Q: What does r2SCAN+rVV10 give for sodium tetraiodoindate (NaInI4) (space group P21/c, monoclinic)?
A: The volume is 41.0 Å³/atom.
Experiment gives it a volume of 42.34 Å³/atom (diffraction).